{"formula": "Rb2KAu7", "sg": "P-3m1", "xc": "r2SCAN", "heat of formation [eV/atom]": -0.29}
{"formula": "MnNi4H3", "sg": "Cm", "xc": "r2SCAN", "heat of formation [eV/atom]": -0.07}
{"formula": "YCrO4", "sg": "I41/amd", "xc": "PET-OMat", "isochore slope dP/dT at 300 K computed with a machine-learned force field [MPa/K]": 1.69}
{"formula": "Ga2AlPAs2", "sg": "P3m1", "xc": "PBEsol", "electron band mass [m_e]": 0.07}
{"formula": "H2CdO2", "sg": "P-3m1", "case": "sheet, 4 layers", "xc": "r²SCAN+D3(BJ)", "cleavage energy [J/m2]": 0.61}
{"formula": "Ti3AlC", "sg": "Pm-3m", "case": "-2.25% biaxial strain in the (001) plane, other dimensions held", "xc": "r2SCAN", "average nearest-neighbor distance [Å]": 2.215, "minimum distance from Ti to its nearest neighbors [Å]": 2.037, "distance from Ti to its farthest first-shell neighbor [Å]": 2.084}
{"formula": "Sr3LaP3", "sg": "Pm-3m", "xc": "HSE06", "theoretical VBM–CBM gap [eV]": 0.00}
{"formula": "Ti on 3-plane AlP on GaP(110)", "xc": "PBE", "ΦBn [eV]": 1.74, "base-10 logarithm of the density of mid-gap states [per eV and cm²]": 13.04, "work of separation [J/m2]": 2.14}
{"formula": "Ca2N", "sg": "P-3m1", "xc": "r2SCAN", "volume per atom [Å^3/atom]": 24.1, "observed": "Ca2N (R-3m): volume 24.02 Å³/atom (298 K, diffraction)"}
{"formula": "ZrTiGeO6", "sg": "P312", "xc": "r²SCAN, of the electrons alone, at long wavelengths", "refractive index (RI)": 2.260, "refractive index anisotropy (Δn)": 0.083}
{"formula": "Cu2GaAlO4", "sg": "P-3m1", "xc": "PBEsol+D3", "remark": "doubtful", "hole conductivity effective mass (directional harmonic mean) [m_e]": 4.463}
{"formula": "Rb2ZrF6", "sg": "Fm-3m", "xc": "r²SCAN0", "theoretical direct band gap [eV]": 10.75, "ρ_calc [g/cm^3]": 3.66, "energy above the lowest-energy combination of other phases [meV atom⁻¹]": 66}